Q: What does r2SCAN+D3(BJ) give for LuScH2Br4 [P-62m]?
A: The volume is 20.1 Å³/atom.

Q: What does r2SCAN with HSE06 band edges give for a missing W atom (VW) in Sr3WN4 [Pmn2_1]?
A: The transition level below conduction band (+3/+2) is 2.52 eV, the transition level above valence band (+2/+1) is 1.19 eV, the transition level below conduction band (+2/+1) is 1.94 eV, the transition level above valence band (+1/0) is 1.70 eV and the transition level below conduction band (+1/0) is 1.43 eV.

Q: What does DFT (r2SCAN) give for SrNi5B2 [Immm]?
A: The states at the Fermi level per eV per atom of its element (Sr 4d) is 0.16, the states at the Fermi level per eV per atom of its element (Ni 3d) is 0.41 and the states at the Fermi level per eV per atom of its element (B 2p) is 0.23.

Task: estimate the DFT (r2SCAN) result for SrIn4Ga2 [Cmmm].
Answer: nearest neighbours (Ga–Ga) 2.50 Å, nearest neighbours (In–Ga) 2.86 Å and nearest neighbours (Sr–Ga) 3.56 Å

Task: estimate the DFT (r2SCAN) result for SrPd2As2 (101) [I4/mmm] (outermost layer As, subsurface Pd).
Answer: tensile surface stress averaged over directions 0.6 N/m

Task: estimate the DFT (LDA) result for Pb3Hg2SeTe4 [R-3m].
Answer: lowest optical phonon at the zone centre (negative if imaginary) -28.20 cm⁻¹

Q: What does DFT (r2SCAN) give for Mn5Ni2Bi4 [F-43m]?
A: The bulk modulus is 65 GPa.

Q: What does SevenNet-0 (machine-learned potential) give for triclinic magnesium pyrovanadate (-1% [010] uniaxial strain)?
A: The volume is 12.6 Å³/atom.
Measurements on unstrained Mg2V2O7 (P-1) find a volume of 12.13 Å³/atom (diffraction).

Task: estimate the r2SCAN+rVV10 result for Fr2PCl7 [Fm-3m].
Answer: energy above hull 25 meV/atom, density 4.16 g/cm³ and formation energy with spin-orbit coupling -1.395 eV/atom

Task: estimate the DFT (r2SCAN) result for the (111) surface of Sc4Pd3Cu [P4/mmm].
Answer: surface energy 1.43 J/m2

Q: What does SG4 give for Al2GeS [I-42d] ((110) biaxial strain, ε = -1.5%)?
A: The energy relative to the unstrained cell is 4.297 meV/atom and the mean in-plane stress, positive in tension is -2.080 GPa.

Task: estimate the r2SCAN+rVV10 result for ZnIn2TeS3 [P2/m] (T = 300 K).
Answer: median free path (heat carriers) 70 nm, median speed (heat carriers) 1.8 km/s and median lifetime (heat carriers) 35 ps

Q: What does r2SCAN+rVV10 give for orthorhombic PdS2(001) covered by tetragonal Cu2CdSnS4(001)?
A: The work of separation is 0.48 J/m², the shortest distance across is 2.30 Å and the interface dipole is 0.18 eV.

Q: What does PET-OMAD-S (machine-learned potential) give for In2GaP3 [I-4m2] ((001) biaxial strain, ε = -1.5%)?
A: The volume is 23.2 Å³/atom.

Task: estimate the DFT (r2SCAN) result for ordered SrMg0.5Zn1.5 [Imm2].
Answer: resistivity times mean free path along worst axis 14.6 ×10⁻¹⁶ Ω m²

Task: estimate the DFT (r2SCAN) result for Ag2InS3 [Fdd2].
Answer: field gradient Vzz (In) -2.92 ×10²¹ V/m², field gradient's asymmetry (In) 0.58, quadrupole coupling size (In) 54.4 MHz and highest NQR line (In) 8.81 MHz

Task: estimate the r2SCAN+rVV10 result for KAcSiSe4 [P2_1/m].
Answer: energy above hull 0.0 meV/atom, cohesive energy 4.43 eV/atom, density 4.89 g/cm³ and formation energy with spin-orbit coupling -1.512 eV/atom

Q: What does r2SCAN+rVV10 give for bcc Ra(100) covered by body-centered tetragonal In(001)?
A: The work of separation is 1.53 J/m², the shortest distance across is 3.77 Å and the contact potential is 1.64 eV.

Q: What does DFT (r2SCAN) give for CrMnAs [P4/nmm]?
A: The bulk modulus is 73 GPa.

Q: What does HSE06 + SOC give for electron transport in Ag5BiF8 [I-4m2]?
A: The Seebeck coefficient at 600 K (doping 1e+18 per cm³) is -661 μV/K, the Seebeck coefficient at 600 K (doping 1e+19 per cm³) is -463 μV/K, the Seebeck coefficient at 600 K (doping 1e+20 per cm³) is -266 μV/K and the Seebeck coefficient at 600 K (doping 1e+21 per cm³) is -90 μV/K.

Task: estimate the r2SCAN+rVV10 with HSE06 band edges result for hexagonal MoC(10-10) on cubic Li2S(111) (remark: this method failed a lab check: a barrier's change between two metals on one substrate).
Answer: electron barrier 3.46 eV and hole barrier 0.86 eV

Task: estimate the DFT (r2SCAN) result for RbHSO4 (rubidium bisulfate) [P2_1/c].
Answer: mean Bader charge (Rb) 0.92 e, mean Bader charge (H) 0.67 e, mean Bader charge (S) 4.04 e and mean Bader charge (O) -1.41 e

Task: estimate the r2SCAN+rVV10 result for Re(0001) on Nb2C(01−12) (anti-CdI2 structure).
Answer: work of separation 4.06 J/m², work of adhesion (at most twice the metal's surface energy) 4.06 J/m², contact angle 74.5 degrees and spacing 2.01 Å

Q: What does N12 give for Hf5Ag3 [P4/mmm]?
A: The density of states within about 0.2 eV of the Fermi level is 0.662 states/eV per atom.

Task: estimate the r2SCAN+U result for CaFeTeO6 [P-31c].
Answer: elastic constant (C11) 229 GPa, elastic constant (C12) 112 GPa, elastic constant (C13) 57.8 GPa, elastic constant (C33) 121 GPa, elastic constant (C44) 45.8 GPa and elastic constant (C15) 15.6 GPa

Task: estimate the DFT (r2SCAN) result for NaPd5Si2 (001) [Immm].
Answer: surface energy 1.17 J/m2

Task: estimate the DFT (r2SCAN) result for Co5Zn3 [Cmmm].
Answer: width of hyperbolic range 0.00 eV and mean interband ε2 from 800 to 2500 nm 45

Q: What does hybrid DFT (HSE06) give for CsHg3Br7 [C2/m]?
A: The theoretical least direct gap is 2.86 eV, the theoretical band gap with spin-orbit coupling is 2.70 eV and the theoretical least direct gap with spin-orbit coupling is 2.79 eV.

Q: What does r2SCAN, averaged at 300 K, over all directions give for Ag2ZnSiO4 [I-4]?
A: The mean hole mass is 3.17 mₑ.

Q: What does anisotropic Eliashberg theory in r2SCAN give for Ba7Pd5 [C2/m]?
A: The superconducting temperature by anisotropic Eliashberg theory in r2SCAN, with any correction for spin-orbit coupling is 0.0 K.

Q: What does r2SCAN+U+rVV10 give for VOBr2 [Immm]?
A: The mean Bader charge (V) is 1.95 e, the mean Bader charge (O) is -1.03 e and the mean Bader charge (Br) is -0.46 e.

Task: estimate the hybrid DFT (HSE06) result for Sc2CoSiGe [C2/m].
Answer: volume 16.2 Å³/atom